Computed values

At the WC level, tetragonal Na₂LiSbTe₄ in I-4, #82 (remark: doubtful: the gap is so narrow that the bands may be inverted) shows an electron effective mass of 1.28 m_0.

At the r²SCAN with HSE06 band edges level, P_Si in monoclinic Cu₂MgSiSe₃S in Cm, #8 shows a PL FWHM (300 K, hole capture, initial charge 0) of 0.29 eV.

At the r²SCAN + SOC level, Ag2HgSnSe2S2 in Fmm2 (remark: The undoped crystal's own electrons and holes change the coefficient by 10 μV/K or more up to 10¹⁹ per cm³ at 300 K, up to 10²⁰ at 600 K and up to 10²⁰ at 900 K, and the second set's often at heavier doping and lower temperature too. Those values, of which some even have their sign reversed, hang on the gap, and on giving electrons and holes the same relaxation time. r2SCAN usually makes a gap too narrow. HSE06 gives these bands a gap of 0.59 eV) shows an intrinsic Seebeck coefficient at 300 K of -76 uV/K, an intrinsic Seebeck coefficient at 600 K of -59 uV/K and an intrinsic Seebeck coefficient at 900 K of -51 uV/K.

At the HSE06 + SOC level, n-type carriers in orthorhombic CaTi₂O₅ in Pmmn, #59 shows a Seebeck coefficient at 300 K and a carrier concentration of 1e+18 cm⁻³ of -580 uV/K, a Seebeck coefficient at 300 K and a carrier concentration of 1e+19 cm⁻³ of -383 uV/K, a Seebeck coefficient at 300 K and a carrier concentration of 1e+20 cm⁻³ of -194 uV/K and a Seebeck coefficient at 300 K and a carrier concentration of 1e+21 cm⁻³ of -51 uV/K.

According to HSE06, Yᵢ in rhombohedral Y₆MoO₁₂ in R-3, #148 (remark: further charges may be stable) has a zero-phonon energy for hole capture at a centre of charge +2 of 2.44 eV, a lattice relaxation energy for hole capture by the +2 charge state of 0.99 eV, a mean energy of the phonons coupled to hole capture by a centre of charge +2 of 75 meV, a lower limit of the Huang-Rhys parameter for hole capture at q = +2 of 13.2, a classical nonradiative hole-trapping barrier (defect charge +2 before capture) of 0.53 eV and a free-to-bound emission peak (radiative hole capture, initial q = +2) of 1.45 eV.

According to r2SCAN, orthorhombic La₂Mg₃Ag in Pmm2, #25 has a principal EFG component Vzz at the Ag site of 9.57 ×10²¹ V/m² and an asymmetry parameter η of the Ag EFG tensor of 0.05.

According to r²SCAN+rVV10, RbScGeS3 in P21/m has a hull distance of 27 meV/atom, an E_coh of 4.53 eV per atom and a density of 3.27 g/cc.

At the r2SCAN level, the (110) surface of Si16BC14N in P-42m (remark: may be polar) shows a surface energy γ of 3.07 J/m2.

According to r2SCAN, a Ga/GaSb (110) Schottky contact has an areal energy density of the interface of 0.57 J/m2.

According to r²SCAN+rVV10, monoclinic Ba₅LaS₆ in C2/m, #12 has a Fermi-level density of states of 0.23 per eV per atom.

At the r²SCAN+U level, rhombohedral Mg₂MnWO₆ in R3, #146 shows a maximum atomic magnetic moment μ_max of 4.10 Bohr magnetons, a μ_0M_s of 0.00 T and an energy change from FM to the most stable non-FM ordering of -3 meV per magnetic atom.

At the r2SCAN level, tetragonal CuAg₂ in I4/mmm, #139 shows a R at λ = 450 nm of 70 %, a R at λ = 550 nm of 82 %, a R at λ = 633 nm of 91 % and a R at λ = 650 nm of 91 %.

At the PBEsol level, orthorhombic PbSi₄C in Imm2, #44 (-3.6% uniaxial strain along [010]) shows a lowest zone-center optical phonon frequency (negative if imaginary) of 58.22 cm^-1.

In the lab, LiCl (Fm-3m) shows a zone-centre LO phonon of 398 cm⁻¹ (derived from TO frequency and measured dielectric constants, Lyddane-Sachs-Teller relation) and a Debye temperature of 422 K (calorimetric, low-temperature limit). According to r2SCAN, rock-salt LiCl in Fm-3m, #225 has an upper limit of the phonon spectrum of 403 cm^-1, a highest zone-center longitudinal optical phonon frequency of 400 cm^-1, an average phonon frequency ⟨ω⟩ of 195 cm^-1, a first-moment Debye temperature of 375 K, a largest gap in the vibrational density of states (VDOS) of 0 cm^-1 and a zero-point vibrational energy (ZPVE) of 36.3 meV/atom.

According to PBEsol, cubic HfPtNiZn in F-43m, #216 (+2% biaxial strain in the (111) plane, other dimensions held) has a lowest zone-center optical phonon frequency (negative if imaginary) of 90.55 cm^-1.

According to HSE06, C54 TiGe₂ in Fddd, #70 (+1% biaxial strain in the (100) plane) has a lowest zone-center optical phonon frequency (negative if imaginary) of 96.47 cm^-1.

According to HSE06, the In_Ga–Fᵢ center in wurtzite GaN (remark: In_Ga–F_i can rearrange into a lower defect) has a M_tot (q = -1) of 0 Bohr magnetons.

At the PBEsol level, monoclinic InGaAlSb₃ in Cm, #8 (+1.5% uniaxial strain along [001]) shows a strain-induced change in total energy of 1.069 meV/atom and a uniaxial stress σ (positive in tension) of 0.759 GPa.

At the r²SCAN+rVV10 with HSE06 band edges level, V_Se in orthorhombic SrLaAuSe₂S in Cmcm, #63 (remark: further charges may be stable) shows an ε(+2/0) − Ev of 0.47 eV and an Ec − ε(+2/0) of 1.62 eV.

According to rVV10, a 2D sheet of triclinic MnS₅F in P1, #1 (2 layers) has a cleaving energy of 0.39 J/m2.

At the r²SCAN+rVV10 level, As₂Te₃ (001) (C2/m) covered by SnO (001) (P4/nmm) shows an ideal work of separation (W_sep) of 0.33 J/m2, a d_min (film–substrate) of 3.22 angstrom and an interface dipole Δ of -0.28 eV.

According to r²SCAN + SOC, tetragonal Fr₂CrF₅ in P4/mmm, #123 has a magnetocrystalline anisotropy K of -0.020 MJ/m³.

According to r2SCAN, cubic VFe₂Ru in F-43m, #216 has a R at λ = 450 nm of 56 %, a R at λ = 550 nm of 59 %, a R at λ = 633 nm of 55 % and a R at λ = 650 nm of 56 %.

Measurements on MnBr2 (P-3m1) find a band gap of 5.1 eV (film, 2 layers, 1.7 K, scanning tunnelling spectroscopy). At the GW (G0W0 from r²SCAN) level, trigonal MnBr₂ in P-3m1, #164 shows a calculated band gap Eg of 5.23 eV.

At the r2SCAN level, BaZrNbSe5 in P-1 shows an E_form of -1.53 eV per atom.

According to r²SCAN+rVV10 with HSE06 band edges, C_P in monoclinic Sr₂AlGeP in P2₁/m, #11 has an ε(0/-1) − Ev of 0.28 eV and an Ec − ε(0/-1) of 0.40 eV.

At the r²SCAN+rVV10 level, orthorhombic K₂AgP in Cmcm, #63 shows a principal EFG component Vzz at the K site of -1.28 ×10²¹ V/m², an asymmetry parameter η of the K EFG tensor of 0.10, a K quadrupolar coupling constant CQ (absolute value) of 1.86 MHz, a position of the highest-frequency peak in the potassium NQR spectrum of 0.931 MHz, a principal EFG component Vzz at the Ag site of -22.8 ×10²¹ V/m² and an asymmetry parameter η of the Ag EFG tensor of 0.19.

According to r2SCAN, orthorhombic Ba₄GdSbO₈ in Cmmm, #65 has a μ_0M_s of 0.34 T.

According to r2SCAN, tetragonal ScZr₂Ir₃ in P4/mmm, #123 has a bulk modulus B of 190 GPa.

At the r²SCAN+U level, monoclinic NaGeWO₅ in C2/c, #15 shows a per-atom electron population of the occupied O(2p) states of 5.0 and an occupied O 2p band centre relative to the VBM of -4.49 eV.

Measurements on CuZn2InSe4 (sphalerite, cation-disordered, F-43m) find a Debye temperature of 259 K (ceramic, calorimetric, heat capacity). According to r2SCAN, CuZn2InSe4 in I-42m has an upper limit of the phonon spectrum of 234 cm^-1, a highest zone-center longitudinal optical phonon frequency of 234 cm^-1, an average phonon frequency ⟨ω⟩ of 145 cm^-1, a first-moment Debye temperature of 278 K, a largest gap in the vibrational density of states (VDOS) of 7 cm^-1 and a zero-point vibrational energy (ZPVE) of 27.0 meV/atom.

At the HSE06 level, MgZnGeO4 in P4122 shows a volume of 10.3 Å3/atom.